DFT results

HSE gives orthorhombic BaIn2O4 (Pnma) a calculated least direct gap of 3.55 eV. In experiments on BaIn2O4 (monoclinic, P21/c), the band gap is 2.8 eV (powder, diffuse reflectance). r²SCAN predicts that ZrTiPd2Cu2Al2 (P-4m2) has an energy of formation of -0.59 eV per atom. r²SCAN predicts that WC-type molybdenum phosphide has a shear modulus of 146 GPa and a Young's modulus of 362 GPa. r²SCAN predicts that rhombohedral CaCu4As2 (R-3m) has a shear modulus of 22.0 GPa, a Young's modulus of 61.0 GPa, a Poisson ratio of 0.39, a density of 6.65 g/cm³, a hydrostatic bulk modulus of 88.3 GPa and a universal anisotropy index of 41. WC gives TiNi6Pb (P4/mmm) (on the lattice of TiNi6Ge) a calculated band gap of 0.00 eV. r2SCAN+rVV10 gives triclinic C8H16Ba2O14 (P-1) a rms displacement at 298 K (Ba, a) of 0.131 Å, a rms displacement at 298 K (Ba, b) of 0.112 Å, a rms displacement at 298 K (Ba, c) of 0.107 Å, a rms displacement at 298 K (H, a) of 0.216 Å, a rms displacement at 298 K (H, b) of 0.180 Å and a rms displacement at 298 K (H, c) of 0.182 Å. MS-B86bl predicts that GaAl3As2P2 (P3m1) has a volume of 22.1 Å³ per atom. HSE gives a Cl_O center in tetragonal lithium metaborate a transition level above valence band (+1/-1) of 6.85 eV and a transition level below conduction band (+1/-1) of 2.36 eV. r2SCAN+rVV10 gives monoclinic GdCuCd7Zn7Te8Se8 (Cm) a density of 5.76 g/cm³, an energy above competing phases of 70 meV/atom and a cohesive energy of 2.91 eV/atom. r²SCAN predicts that GeSi5C2 (P3m1) has a lattice constant a of 3.429 Å, a lattice constant c of 11.83 Å, a density of 3.268 g/cm³, a mean distance to the nearest neighbour of 2.060 Å and a shortest distance between two atoms of 1.923 Å. SG4 predicts that Co6LiZnGa4 (I4/mmm) has a density of states within about 0.4 eV of the Fermi level of 0.896 states/eV per atom. r2SCAN+rVV10 predicts that monoclinic Sr2BiI (C2/c) has a shear modulus of 16 GPa and a Young's modulus of 40 GPa. r2SCAN+rVV10 gives trigonal BaGaAs (P3m1) a field gradient Vzz (Ba) of 2.57 ×10²¹ V/m², a field gradient's asymmetry (Ba) of 0.00, a quadrupole coupling size (Ba) of 14.6 MHz, a highest NQR line (Ba) of 7.32 MHz, a field gradient Vzz (Ga) of -5.01 ×10²¹ V/m² and a field gradient's asymmetry (Ga) of 0.00. r2SCAN+rVV10 shifted to the HSE06 gap gives (NH4)2Zn5(HPO3)6·4H2O (P-1) a refractive index at long wavelengths of 1.56, an electronic permittivity of 2.43, a refractive index at 589 nm of 1.57, a birefringence at long wavelengths of 0.026, a birefringence at 589 nm of 0.026 and a Abbe number of 69. HSE predicts that Pt3Sb (P63/mmc) has a density of states within about 0.2 eV of the Fermi level of 0.386 states/eV per atom. r2SCAN+rVV10 gives orthorhombic Ba2SnBiSb (Pmmn) a mean Bader basin volume (Ba) of 30.2 Å³, a mean Bader basin volume (Sn) of 37.6 Å³, a mean Bader basin volume (Bi) of 41.5 Å³ and a mean Bader basin volume (Sb) of 44.1 Å³.